Calculated properties

When the (100) face of Mn2Ge3O8 [C2/m] is calculated with r²SCAN+U, the surface ionization energy is 4.4 eV. We ran DFT (PBEsol) on the (100) face of MgGaNO [Pca21] (11.2 Å film) and found that its surface ionization energy is 5.1 eV. When the (110) surface of Al2PSb [Pmc21] (10.6 Å film) is calculated with r2SCAN meta-GGA, the surface ionization energy is 5.5 eV. We ran r²SCAN+rVV10 on the (121) face of ordered SrTe0.75S0.25 [P2/c] (Sr-terminated, with Sr2Te3S beneath, from the bulk band edges) and found that its surface ionization energy is 4.6 eV. We ran r²SCAN+rVV10 on the (11-20) face of CuPt-ordered GaAs0.5P0.5 [R3m] and found that its surface ionization energy is 5.3 eV. When the (001) surface of Ca3Ti2O7 [I4/mmm] (ending in O over Ca, from the bulk band edges) is calculated with HSE06 hybrid DFT, the surface ionization energy is 5.5 eV. When the (001) surface of InGaN2 [I-42d] (ending in half a plane of N over InGa, from the bulk band edges) is calculated with r2SCAN meta-GGA, the surface ionization energy is 6.1 eV. When the (110) surface of Zn2SiO5 [Imm2] (ending in half a plane of O over ZnO, from the bulk band edges) is calculated with r2SCAN meta-GGA, the surface ionization energy is 7.1 eV. When the (001) surface of cotunnite (PbCl2) [Pnma] (ending in Cl over Pb, from the bulk band edges) is calculated with HSE06 hybrid DFT, the surface ionization energy is 7.3 eV. We ran HSE06 hybrid DFT on the (22-1) face of β-osmium tetraphosphide (terminated by 2 P, with Os3P8 beneath, from the bulk band edges) and found that its surface ionization energy is 5.7 eV. When the (10-11) face of strontium titanium oxide [R-3] (4.4 Å film) is calculated with DFT (PBEsol), the surface ionization energy is 5.0 eV. In experiments on SrTiO3 (cubic perovskite, Pm-3m), the surface ionisation energy is 7.5 eV ((001) face, photoelectron spectroscopy). We ran r2SCAN meta-GGA on the (102) face of YCuOTe [P4/nmm] (CuO-terminated, with Te beneath, from the bulk band edges) and found that its surface ionization energy is 4.2 eV.